Computed values

compound & symmetry & case & method & ΔH$_f$ [eV per atom] & measured \\
\hline
SiAs$_2$ & P-31m & - & r²SCAN+rVV10 & 0.01 & SiAs2 (Pbam): formation enthalpy = -11.1 kJ/mol (298 K, direct synthesis drop calorimetry) \\
AcVO4 & I41/a & - & DFT (r2SCAN) & -3.30 & - \\
PaRu & Pm-3m & - & DFT-PBE & -0.33 & - \\
NaHg2ScO4 & P2/m & - & DFT (r2SCAN) & -1.74 & - \\
Cs$_3$OCl & I4/mcm & - & DFT-PBEsol & -1.40 & - \\
PtCaN & P4$_2$/mmc & - & DFT (r2SCAN) & -0.84 & - \\
TiPtSe2Te2 & P3m1 & 1 + 1 superlattice & DFT-PBEsol & -0.64 & - \\
MnCa$_2$SbO$_6$ & P2$_1$/c & - & DFT (r2SCAN) & -2.49 & - \\
TaO$_2$H & P4/mmm & - & DFT-PBEsol & -1.79 & - \\
PtCs$_2$ & P6$_3$/mmc & - & r²SCAN+rVV10 & -0.09 & - \\
SrMgHg2 & Fm-3m & - & DFT (r2SCAN) & -0.42 & - \\
Pt$_2$NiZr & Cmcm & - & DFT (r2SCAN) & -0.94 & - \\